* BaLaZn2Si2 (P-3m1): r²SCAN formation energy per atom -0.6 eV/atom
* Zr6AlGe (C2): r²SCAN formation energy per atom -0.4 eV/atom
* Ba2IrF8 (C2/m): r²SCAN formation energy per atom -3.1 eV/atom
* intermetallic Ti$_{2}$Ag (#139): AM05 formation energy per atom -0.1 eV/atom [expt.: formation enthalpy -6.901 kJ/mol (powder, direct synthesis calorimetry)]
* Ac4N3 (R-3m): r²SCAN+rVV10 formation energy per atom -1.2 eV/atom
* Ho2O2Se (P-3m1): r²SCAN formation energy per atom -3.5 eV/atom
* Ca$_{2}$BN$_{2}$H (#11): r²SCAN formation energy per atom -1.1 eV/atom
* Rh2Zn5Ga (Pbam): r²SCAN formation energy per atom -0.4 eV/atom
* SiB$_{6}$As (#2): r²SCAN+rVV10 formation energy per atom -0.2 eV/atom
* intermetallic LaMg$_{14}$Al (#187): r²SCAN formation energy per atom 0.0 eV/atom
* ordered Cd$_{0.75}$Hg$_{0.25}$Se (#25): HSE (remark: doubtful: it includes the strain energy of another functional's geometry) formation energy per atom -0.6 eV/atom
* intermetallic LaPt$_{5}$ (#160): PET-OMat-S (machine-learned potential) formation energy per atom -0.6 eV/atom